According to r²SCAN + SOC, CB electrons in La5B4N9 in Pbcm, orthorhombic has a peak relaxation-time-normalized power factor at room temperature of 9.3 ×10¹⁰ W/(m K² s), a peak relaxation-time-normalized power factor at 600 K of 16 ×10¹⁰ W/(m K² s) and a peak relaxation-time-normalized power factor at 900 K of 20 ×10¹⁰ W/(m K² s).
According to HSE06, S in place of N at the interface of HfN(111) on GaN(0001) (2.85×10¹⁴ per cm²) (remark: a lone dopant may differ; an idealized interface; the same calculation in r2SCAN failed its lab check on Si and Ge) has an energy at the N site in bulk GaN relative to the main interface site of 1.09 eV, a ΔE vs. main interface site (N site, GaN atomic layer 4) of 0.62 eV, a relative energy (N site in the 2nd atomic layer of GaN vs. main interface site) of 0.11 eV, an energy difference ΔE for N-site substitution in the first HfN atomic layer, measured from the main interface site of 0.00 eV and an energy at the N site in bulk HfN relative to the main interface site of 1.15 eV.
At the r²SCAN with HSE06 band edges level, the point defect F_O in trigonal Y2O2S (in the growth environment that most promotes this defect) shows a formation energy with the Fermi level at midgap of -1.04 eV.
At the r²SCAN level, Sr4Zn3Al in Pmm2, orthorhombic shows an average Bader volume per Sr atom of 24.8 Å3, an average Bader volume per Zn atom of 39.2 Å3 and an average Bader volume per Al atom of 38.0 Å3.
According to HSE12s, KHg4Bi3 in P4/mmm, tetragonal ((001) plane strained biaxially by -4.5%) has a calculated bandgap energy of 0.00 eV.
According to r²SCAN+U, Cs2Mn(SeO4)2·6H2O in P2_1/c, monoclinic has a separation of the two highest valence bands in the VBM spin channel of 0.00 eV and a splitting between the highest spin-up and highest spin-down valence states of 1.67 eV.
According to r²SCAN+rVV10, LaYAs in I4/mmm, tetragonal has a width of the energy range where the principal components of Re ε differ in sign of 0.00 eV and a mean imaginary part of the interband dielectric function from 800 to 2500 nm of 25.
At the HSE06 level, PtTe2F in C2/m, monoclinic shows a calculated single-layer band gap of 0.95 eV.
According to r²SCAN, LBO (LiB3O5) has a volume of 8.9 Å3/atom. As measured, it has a volume of 9.02 Å³/atom (148 K, diffraction).
At the r²SCAN level, MgTiIn2 in P4/mmm, tetragonal shows an intraband plasma frequency of 3.45 eV, a Fermi velocity vF (rms) of 4.41 ×10⁵ m/s, a ρ·λ of 20.3 ×10⁻¹⁶ Ω m², a smallest intraband plasma frequency of 3.09 eV, a largest principal value of ωp of 3.62 eV and a ρλ along the most favorable axis of 18.9 ×10⁻¹⁶ Ω m².
According to r²SCAN, Gd5As2O10I in C2/m, monoclinic (at T = 300 K) has a third- to second-order force ratio F3/F2 in percent at classical thermal displacements of 15, a percentage contribution of four-phonon processes to the scattering of heat-carrying phonons of 9 and a percentage contribution of tunneling to thermal conductivity of 15.
According to r²SCAN, AlB2-type ZrB2 has an E_f of -1.06 eV/atom. As measured, ZrB2 (P6/mmm) has a formation enthalpy of -326.8 kJ/mol, or -1.129 eV/atom (298 K, fluorine bomb calorimetry).
At the r²SCAN level, the (110) surface of Gd3Ni6Ga2 in Im-3m shows a specific surface energy of 1.37 J m-2.
According to HSE06, monoclinic Ba2CoSi2O7 has a calculated bandgap energy of 4.74 eV.
At the v2-sregTM level, FeCo2Rh in I4/mmm, tetragonal shows a DOS near EF (about ±0.2 eV) of 0.907 states/eV per atom, a ⟨vF⟩ of 3.361 10⁵ m/s, a spin polarization near EF of -45.40 % and a largest single-site spin moment (m_max) of 2.710 Bohr magnetons.
According to r²SCAN+rVV10, Ba5Au2O2 in C2/m, monoclinic has an interband part of Im ε(ω) at a photon energy of 3 eV of 2.1 and an interband part of Im ε(ω) at a photon energy of 5 eV of 4.5.